According to HSE06 hybrid DFT, YBiO₃ (R3c) has a computed band gap of 4.3 eV. As measured, YBiO3 (defective fluorite-type cubic, Fm-3m) has a smallest direct gap of 3.6 eV (film, spectroscopic ellipsometry and optical transmission).
According to rev-vdW-DF2, IrPdCuGa (F4̄3m) (+1% isotropic strain within the (001) plane) has a computed band gap of 0.0 eV.
At the HSE06 hybrid DFT level, TiPt6Sn (P4/mmm) shows a computed band gap of 0.0 eV.